{"compound": "YPd2Al", "space_group": "P63/mmc", "system": "at 6 GPa", "method": "HSE12", "lowest optical phonon at the zone centre (negative if imaginary) [cm⁻¹]": 80.26}
{"compound": "PrLi3Sb2", "space_group": "P-3m1", "method": "r²SCAN", "mean Bader charge (Li) [e]": 0.86, "mean Bader charge (Pr) [e]": 1.61, "mean Bader charge (Sb) [e]": -2.10}
{"compound": "GaZr3N", "space_group": "Cmcm", "method": "r²SCAN", "electrons per atom (filled shells, Zr 4d)": 2.8, "band centre from the Fermi level (filled shells, Zr 4d) [eV]": -2.07, "electrons per atom (filled shells, Ga 4s)": 1.2, "band centre from the Fermi level (filled shells, Ga 4s) [eV]": -6.59, "electrons per atom (filled shells, Ga 4p)": 2.5, "band centre from the Fermi level (filled shells, Ga 4p) [eV]": -2.04}
{"compound": "Y3MgC4", "space_group": "Immm", "method": "r²SCAN", "electrons outside the atoms per formula unit": 0.51}
{"compound": "InSiTe glass (atomic ratio In:Si:Te = 12:20:68)", "method": "r2SCAN+rVV10", "remark": "a learned potential made the glass; its conductivities tend to be high", "Cahill-Pohl minimum thermal conductivity at 300 K [W/(m K)]": 0.24, "Cahill-Pohl minimum thermal conductivity at high temperature [W/(m K)]": 0.24, "longitudinal speed of sound [km/s]": 2.22, "transverse speed of sound [km/s]": 1.22}
{"compound": "wurtzite-stannite ZnCu2GeS4", "method": "PBEsol", "volume [Å³ per atom]": 18.1}
{"compound": "TiAsSe", "space_group": "Immm", "method": "r²SCAN", "quadrupole coupling size (As) [MHz]": 138, "highest NQR line (As) [MHz]": 70.2, "field gradient Vzz (Se) [×10²¹ V/m²]": -1.45, "field gradient's asymmetry (Se)": 0.92}
{"compound": "Ca4Si2O7F2", "space_group": "P2_1/c", "system": "La substitutional on Ca, site 4e, (x, y, z) = (0.03, 0.08, 0.32), μ limit with the lowest defect E_form", "method": "r2SCAN with HSE06 band edges", "remark": "further charges may be stable", "formation energy with Fermi level in mid gap [eV]": -0.92}
{"compound": "CsNaTe", "space_group": "P4/nmm", "system": "Cs on Na's site", "method": "r2SCAN+rVV10 with HSE06 band edges", "unpaired electrons (charge +1)": 1, "unpaired electrons (charge 0)": 0.00}
{"compound": "Ni2Mn3Sb(PO4)6", "space_group": "P1", "method": "r2SCAN+U", "sizes of spin moments (with spin-orbit coupling, Ni) [μB]": 1.75, "sizes of spin moments (with spin-orbit coupling, Mn) [μB]": 3.29, "net spin moment (with spin-orbit coupling) [μB per formula unit]": 4.00}
{"compound": "MnCr2F8", "space_group": "I-42m", "method": "r2SCAN+U", "electron mass (in the ab plane) [m_e]": 3.4, "electron mass (along c) [m_e]": 3.9}
{"compound": "orthorhombic Sb2Se3(100) on top of cubic Si(100)", "method": "r2SCAN+rVV10 with HSE06 band edges", "valence offset (film less substrate) [eV]": 0.16, "conduction offset (film less substrate) [eV]": 0.38}
{"compound": "AlAg4Ba", "space_group": "P-6m2", "method": "r²SCAN", "shear modulus [GPa]": 20.3, "Young's modulus [GPa]": 55.2, "Poisson ratio": 0.36, "density [g/cm³]": 7.34, "hydrostatic bulk modulus [GPa]": 63.3, "universal anisotropy index": 0.09}
{"compound": "Hf3Ge2", "space_group": "P4/mbm", "method": "r²SCAN", "shear modulus [GPa]": 93, "Young's modulus [GPa]": 230}
{"compound": "Sn2Fr3Br7", "space_group": "I4/mmm", "method": "r2SCAN+rVV10 shifted to the HSE06 gap", "refractive index at long wavelengths": 2.25, "electronic permittivity": 5.05, "refractive index at 589 nm": 2.50, "birefringence at long wavelengths": 0.255, "birefringence at 589 nm": 0.245, "onset of direct absorption at 1 per μm [eV]": 1.32}
{"compound": "Mo2Ta2O11", "space_group": "R-3m", "method": "r2SCAN+rVV10", "computed least direct gap with spin-orbit coupling [eV]": 2.98}
{"compound": "Ga4SiO8", "space_group": "C2/m", "system": "Al substitutional on Si", "method": "r2SCAN with HSE06 band edges", "remark": "further charges may be stable", "transition level above valence band (0/-1) [eV]": 1.24, "transition level below conduction band (0/-1) [eV]": 3.35}
{"compound": "Ba2SnGeO6", "space_group": "P4/mmm", "system": "on the lattice of Ba2SnPbO6", "method": "SOGGA", "density of states within about 0.2 eV of the Fermi level [states/eV per atom]": 0.294}
{"compound": "Hf2Co", "space_group": "C2/m", "method": "r²SCAN", "states at the Fermi level per eV per atom of its element (Hf 5d)": 0.65, "states at the Fermi level per eV per atom of its element (Co 3d)": 0.51}
{"compound": "zinc-blende GeSi", "system": "negative charge carriers (e⁻)", "method": "r2SCAN+SOC", "remark": "The undoped crystal's own electrons and holes change the coefficient by 10 μV/K or more up to 10¹⁹ per cm³ at 900 K, and the second set's often at heavier doping and lower temperature too. Those values hang on the gap, and on giving electrons and holes the same relaxation time. r2SCAN usually makes a gap too narrow. HSE06 gives these bands a gap of 1.04 eV", "highest power factor over relaxation time (300 K) [×10¹⁰ W/(m K² s)]": 18, "highest power factor over relaxation time (600 K) [×10¹⁰ W/(m K² s)]": 45, "highest power factor over relaxation time (900 K) [×10¹⁰ W/(m K² s)]": 100}
{"compound": "α-CaSiN2", "experiment": "volume 12.11 Å³/atom (150 K, diffraction)", "method": "r²SCAN", "volume [Å³ per atom]": 12.1}
{"compound": "Bi2PbPo4", "space_group": "R-3m", "system": "two-dimensional structure, 2L", "method": "LDA", "cleavage energy [J/m²]": 0.39}
{"compound": "PtCaN", "space_group": "P4/mmm", "method": "HSE06", "computed band gap [eV]": 0.00}
{"compound": "AlHg2CuS4", "space_group": "I-4", "method": "r2SCAN+SOC", "valence spin splitting [meV]": 1, "valence spin splitting coefficient α [eV Å]": 0.13, "conduction spin splitting [meV]": 0.00}
{"compound": "ScTlI4", "space_group": "C2/m", "method": "r2SCAN+rVV10", "hole mass (at 13° from c) [m_e]": 0.27, "hole mass (along b) [m_e]": 1.3, "hole mass (at 13° from the normal to the bc plane) [m_e]": 1.8}
{"compound": "Bi2NiMg6", "space_group": "P-62m", "method": "r²SCAN", "unscreened plasma energy of free electrons [eV]": 4.09, "least unscreened plasma energy over polarisations [eV]": 1.01, "lowest plasmon [eV]": 11.89, "interband onset [eV]": 0.31, "sunlight absorbed by an opaque piece [%]": 39, "daylight through a 10 nm film [%]": 13}
{"compound": "AmBrF", "space_group": "P4/nmm", "method": "r²SCAN", "energy of formation [eV per atom]": -3.02}
{"compound": "SnAu4Sb2", "space_group": "C2/c", "method": "r²SCAN", "plasma frequency [eV]": 3.74, "rms Fermi velocity [×10⁵ m/s]": 6.00, "resistivity times mean free path [×10⁻¹⁶ Ω m²]": 22.7, "lowest plasma frequency [eV]": 3.44, "highest plasma frequency [eV]": 4.13, "resistivity times mean free path along best axis [×10⁻¹⁶ Ω m²]": 19.5}
{"compound": "NiRu3Zr2", "space_group": "R-3m", "method": "PBEsol", "energy of formation [eV per atom]": -0.38}
{"compound": "CrBr2Cl", "space_group": "P1", "method": "r2SCAN+rVV10", "remark": "without LO-TO splitting", "top optical phonon [cm⁻¹]": 338}
{"compound": "WLa2Te6O18", "space_group": "P3c1", "method": "r2SCAN+rVV10", "bulk modulus [GPa]": 59}
{"compound": "Mg2CdSeS2", "space_group": "Cmc21", "method": "HSEsol", "computed band gap [eV]": 3.34}